r²SCAN+rVV10 predicts that GaAl3As4 (space group P-43m) has a modulus of elasticity in shear of 45 GPa and a modulus of elasticity of 113 GPa. r²SCAN with spin–orbit coupling predicts that Ac1 Cr1 O4 Sr1 (space group I4mm) has an orbital moment of Cr for c-axis magnetisation of -0.021 Bohr magnetons and an orbital magnetic moment of chromium with spins along [1 $\bar{1}$ 0] of -0.026 Bohr magnetons. PET-MAD-S 1.6 (machine-learned potential) gives A15 V$_3$Au (space group Pm$\bar{3}$n) an average volume per atom of 14.2 Å³/atom. Experimentally, V3Au (Pm-3m) has a volume of 15.57 Å³/atom (diffraction). HSE06 gives Ag3 F3 O3 Se1 (space group R3) a high-frequency relative permittivity of 4.58, a RI of 2.14, a double refraction of 0.077, a sub-bandgap reflectance of 0.132 and an electronic polarizability α$_e$ of 17.2 Å³ per formula unit. r²SCAN+rVV10 predicts that Y4GeSb2As (space group P2/m) has an occupation n_4d per Y atom of 2.0, an occupation n_4s per Ge atom of 1.4, a band center ε_4s − E$_F$ of occupied Ge states of -7.49 eV, an occupation n_4p per Ge atom of 3.2, a band center ε_4p − E$_F$ of occupied Ge states of -1.04 eV and an occupation n_5s per Sb atom of 1.5. r²SCAN+rVV10 predicts that Bi1 Br1 I2 (space group C2/m) (300 K) has a 50% thermal conductivity accumulation frequency of 20 1/cm and a 90% thermal conductivity accumulation frequency of 98 1/cm. r²SCAN+rVV10 shifted to the HSE06 gap gives Br4 Cl2 K2 Pu1 (space group C2/m) a refractive index in the long-wavelength limit of 1.83, a high-frequency relative permittivity of 3.37, a refractive index at 589 nm of 1.92, a long-wavelength refractive-index anisotropy of 0.078, a birefringence Δn at 589 nm of 0.126 and a direct absorption onset at α = 1 μm⁻¹ of 2.37 eV. AM05 predicts that Br3 I1 Rb4 (space group Cmmm) has an average volume per atom of 44.9 Å³/atom. HSE06 predicts that Na8 S1 Sb2 (space group C2/m) has a theoretical minimum direct band gap of 1.03 eV, a theoretical band gap with SOC of 0.92 eV and a theoretical minimum direct band gap with spin-orbit coupling of 0.95 eV. HSE06 gives RbRa4F10 (space group I4/mmm) a theoretical E$_g$ (one spin channel) of 8.21 eV. r²SCAN+rVV10 predicts that As3 Cd4 Cs1 (space group P4/mmm) has a mean on-site interatomic force constant (IFC) for Cs of 21 N/m, a mean on-site interatomic force constant (IFC) for Cd of 67 N/m and a mean on-site interatomic force constant (IFC) for As of 91 N/m. r2SCAN predicts that GdGaO3 (space group R-3c) has a formation energy from the elements of -2.90 eV/atom.